crystal & symmetry & case & method & remark & result & experiment \\
\hline
amorphous Si57Sr24Al19 oxide & - & - & r2SCAN+rVV10 & a learned potential made the glass & phonon entropy at room temperature 2.03 k_B per atom; zero-point vibrational energy (ZPVE) 91.6 meV/atom & - \\
LaPd$_2$Ga & #166 & - & PBEsol+DMFT & - & coefficient of the T-linear term in the electronic heat capacity 5.124 mJ/(mol K²) & - \\
LiPdIn$_2$ & #225 & - & DFT (r2SCAN) & - & constant-volume heat capacity at 50 K 40.8 J/(mol K); constant-volume heat capacity at 100 K 68.0 J/(mol K); constant-volume heat capacity at 200 K 87.6 J/(mol K); constant-volume heat capacity at 298 K 93.6 J/(mol K); constant-volume heat capacity at 600 K 98.0 J/(mol K); constant-volume heat capacity at 1000 K 99.2 J/(mol K) & - \\
Tl2PaBr6 & P21/c & - & r2SCAN+rVV10 & - & constant-volume heat capacity at 50 K 149.4 J/(mol K); constant-volume heat capacity at 100 K 194.4 J/(mol K); constant-volume heat capacity at 200 K 216.0 J/(mol K); constant-volume heat capacity at 298 K 220.5 J/(mol K); constant-volume heat capacity at 600 K 223.2 J/(mol K); constant-volume heat capacity at 1000 K 224.1 J/(mol K) & - \\
La$_2$MgCu$_4$Si$_3$ & #115 & - & DFT (r2SCAN) & - & energy above the ground-state hull 42 meV/atom; atomization energy per atom 4.41 eV atom⁻¹; Fermi-level density of states 0.42 per eV per atom; Sommerfeld constant without mass enhancement 10.0 mJ/(mol K²); theoretical density 5.97 g/cc & - \\
Ni$_2$RuInB & #123 & - & DFT (r2SCAN) & - & energy above the ground-state hull 52 meV/atom; atomization energy per atom 5.04 eV atom⁻¹; Fermi-level density of states 0.20 per eV per atom; Sommerfeld constant without mass enhancement 2.40 mJ/(mol K²); theoretical density 9.23 g/cc & - \\
TaNi$_3$ & #194 & - & PBEsol+DMFT & - & coefficient of the T-linear term in the electronic heat capacity 6.740 mJ/(mol K²) & - \\
NiAs-type CrTe & P63/mmc & - & DFT (r2SCAN) & - & constant-volume heat capacity at 50 K 22.0 J/(mol K); constant-volume heat capacity at 100 K 38.8 J/(mol K); constant-volume heat capacity at 200 K 46.6 J/(mol K); constant-volume heat capacity at 298 K 48.4 J/(mol K); constant-volume heat capacity at 600 K 49.6 J/(mol K); constant-volume heat capacity at 1000 K 49.8 J/(mol K) & - \\
Sr2IrAuC & P4/mmm & - & DFT (r2SCAN) & - & energy above the ground-state hull 25 meV/atom; atomization energy per atom 4.82 eV atom⁻¹; Fermi-level density of states 0.33 per eV per atom; Sommerfeld constant without mass enhancement 3.95 mJ/(mol K²); theoretical density 8.29 g/cc; heat of formation with spin-orbit effects included -0.458 eV atom⁻¹ & - \\
TmRh4Ge2 & Pnma & - & DFT (r2SCAN) & - & energy above the ground-state hull 0.0 meV/atom; Fermi-level density of states 0.37 per eV per atom; Sommerfeld constant without mass enhancement 6.16 mJ/(mol K²); theoretical density 11.26 g/cc & - \\
SrLa$_2$Zn$_2$Ga$_2$ & #166 & - & DFT (r2SCAN) & - & energy above the ground-state hull 71 meV/atom; atomization energy per atom 3.08 eV atom⁻¹; Fermi-level density of states 0.20 per eV per atom; Sommerfeld constant without mass enhancement 3.29 mJ/(mol K²); theoretical density 6.06 g/cc & - \\
amorphous FeWNbP (atomic ratio Fe:W:Nb:P = 59:11:7:23) & - & - & DFT (r2SCAN) & a learned potential made the glass & phonon entropy at room temperature 3.50 k_B per atom; zero-point vibrational energy (ZPVE) 39.3 meV/atom & - \\
NiGe$_3$P$_4$ & #121 & - & DFT (r2SCAN) & - & energy above the ground-state hull 7 meV/atom; atomization energy per atom 3.90 eV atom⁻¹; Fermi-level density of states 0.01 per eV per atom; Sommerfeld constant without mass enhancement 0.16 mJ/(mol K²); theoretical density 4.42 g/cc & - \\
double perovskite Ba$_2$NiMoO$_6$ & - & - & harmonic phonons (r2SCAN+U, with PBEsol+U's Born charges) & - & ratio of upper to lower edge of the lowest phonon band gap (r2SCAN+U, 1 if no gap) 1.07; zero-point vibrational energy (ZPVE) calculated with r2SCAN+U 58.1 meV/atom; lattice vibrational entropy at 298 K from r²SCAN+U harmonic phonons 223 J/(mol K); C$_V$ at 298 K (harmonic, r²SCAN+U) 201 J/(mol K); r2SCAN+U frequency of the octahedral tilting mode (imaginary modes shown as negative) 150 cm^-1 & - \\
YVCo$_3$ & #59 & - & PET-OMat, harmonic, at constant volume, on a structure that the potential relaxed and DFT didn't & - & harmonic vibrational heat capacity at T = 298 K using a machine-learning force field (MLFF) 117.0 J/(mol K) & - \\
ScPt2In2 & P63/mmc & element: Sc & r2SCAN, harmonic, at constant volume & - & molar heat capacity at constant volume at 298 K (harmonic, r²SCAN) 121.0 J/(mol K) & - \\
IrSi$_2$ & #225 & - & r2SCAN, harmonic, at constant volume & - & molar heat capacity at constant volume at 298 K (harmonic, r²SCAN) 66.3 J/(mol K) & - \\
Li4MgMnN4 & Pmmn & - & r2SCAN, harmonic & - & upper-to-lower edge frequency ratio of the lowest phonon band gap (r2SCAN, 1 if no gap) 1.06; r2SCAN ZPE 80.4 meV/atom; phonon entropy at 298 K calculated with r2SCAN 133 J/(mol K) & - \\
NiRhZnIn & #47 & - & DFT (r2SCAN) & - & energy above the ground-state hull 65 meV/atom; atomization energy per atom 3.81 eV atom⁻¹; Fermi-level density of states 0.25 per eV per atom; Sommerfeld constant without mass enhancement 2.32 mJ/(mol K²); theoretical density 9.96 g/cc & - \\
YW$_4$B & #59 & - & PET-MAD, harmonic, on a structure that the potential relaxed and DFT didn't & - & edge ratio ν$_{high}$/ν$_{low}$ of the lowest-lying vibrational band gap predicted by an ML potential (1 for a gapless spectrum) 1.82; vibrational zero-point energy calculated with a machine learning force field 40.2 meV/atom; MLIP vibrational entropy S$_{vib}$ at 298 K 183.6 J/(mol K) & - \\
orthorhombic CrB & - & - & DFT (r2SCAN) & - & constant-volume heat capacity at 50 K 1.0 J/(mol K); constant-volume heat capacity at 100 K 8.2 J/(mol K); constant-volume heat capacity at 200 K 23.6 J/(mol K); constant-volume heat capacity at 298 K 33.2 J/(mol K); constant-volume heat capacity at 600 K 44.4 J/(mol K); constant-volume heat capacity at 1000 K 47.8 J/(mol K) & heat capacity 8.561 cal/(mol K) (298 K) \\
SrPdInGa & #160 & - & DFT (r2SCAN) & - & energy above the ground-state hull 92 meV/atom; atomization energy per atom 3.41 eV atom⁻¹; Fermi-level density of states 0.54 per eV per atom; Sommerfeld constant without mass enhancement 5.12 mJ/(mol K²); theoretical density 6.32 g/cc & - \\
ZnGaAl & #38 & - & DFT (r2SCAN) & - & energy above the ground-state hull 59 meV/atom; atomization energy per atom 2.57 eV atom⁻¹; Fermi-level density of states 0.33 per eV per atom; Sommerfeld constant without mass enhancement 2.31 mJ/(mol K²); theoretical density 5.51 g/cc & - \\
PdPtAgAl & #139 & - & PBEsol+DMFT & - & coefficient of the T-linear term in the electronic heat capacity 2.724 mJ/(mol K²) & - \\
Ag$_3$GeO$_4$ & #2 & element: Ag & r2SCAN, harmonic & - & upper-to-lower edge frequency ratio of the lowest phonon band gap (r2SCAN, 1 if no gap) 1.04; r2SCAN ZPE 54.4 meV/atom; phonon entropy at 298 K calculated with r2SCAN 232.0 J/(mol K); Ag phonon band center from r2SCAN 112 cm^-1; average force constant of the Ag atoms from the r2SCAN meta-GGA 142 N/m; square root of the one-axis MSD of silver atoms at 0 K calculated with the r²SCAN functional 0.0475 angstrom & - \\
Bi2O2Se & I4/mmm & - & DFT (PBEsol) & - & entropy at 298.15 K 170.25 J/(mol K) & standard entropy 179.9 J/(mol K) (298 K, temperature dependence of measured decomposition pressure) \\
La$_2$RhAuCd$_4$ & #38 & - & DFT (r2SCAN) & - & energy above the ground-state hull 0.0 meV/atom; atomization energy per atom 3.20 eV atom⁻¹; Fermi-level density of states 0.42 per eV per atom; Sommerfeld constant without mass enhancement 7.92 mJ/(mol K²); theoretical density 9.02 g/cc; heat of formation with spin-orbit effects included -0.581 eV atom⁻¹ & - \\
Ca$_6$PtTe$_2$ & #189 & - & r2SCAN+rVV10 & - & energy above the ground-state hull 104 meV/atom; atomization energy per atom 3.74 eV atom⁻¹; Fermi-level density of states 0.41 per eV per atom; Sommerfeld constant without mass enhancement 8.64 mJ/(mol K²); theoretical density 4.30 g/cc; heat of formation with spin-orbit effects included -1.013 eV atom⁻¹ & - \\
Mn5Ru6Si & Immm & - & DFT (r2SCAN) & - & energy above the ground-state hull 4 meV/atom; atomization energy per atom 5.15 eV atom⁻¹; Fermi-level density of states 0.58 per eV per atom; Sommerfeld constant without mass enhancement 16.6 mJ/(mol K²); theoretical density 9.54 g/cc & - \\
beta-B$_6$O & - & - & DFT (r2SCAN) & - & constant-volume heat capacity at 50 K 0.7 J/(mol K); constant-volume heat capacity at 100 K 6.3 J/(mol K); constant-volume heat capacity at 200 K 35.7 J/(mol K); constant-volume heat capacity at 298 K 70.7 J/(mol K); constant-volume heat capacity at 600 K 133.0 J/(mol K); constant-volume heat capacity at 1000 K 157.5 J/(mol K) & B0.857143O0.142857 (alloy, R-3m): heat capacity 10.24 J/(mol K) (298.15 K, calorimetric data of Tsagareishvili et al.) \\
HfPd$_2$Zn$_3$ & #191 & - & DFT (r2SCAN) & - & energy above the ground-state hull 36 meV/atom; atomization energy per atom 3.64 eV atom⁻¹; Fermi-level density of states 0.57 per eV per atom; Sommerfeld constant without mass enhancement 8.10 mJ/(mol K²); theoretical density 10.36 g/cc; heat of formation with spin-orbit effects included -0.480 eV atom⁻¹ & - \\
InNi₄Tm & No. 216 & - & DFT (r2SCAN) & - & energy above the ground-state hull 0.0 meV/atom; Fermi-level density of states 0.74 per eV per atom; Sommerfeld constant without mass enhancement 10.50 mJ/(mol K²); theoretical density 10.33 g/cc & - \\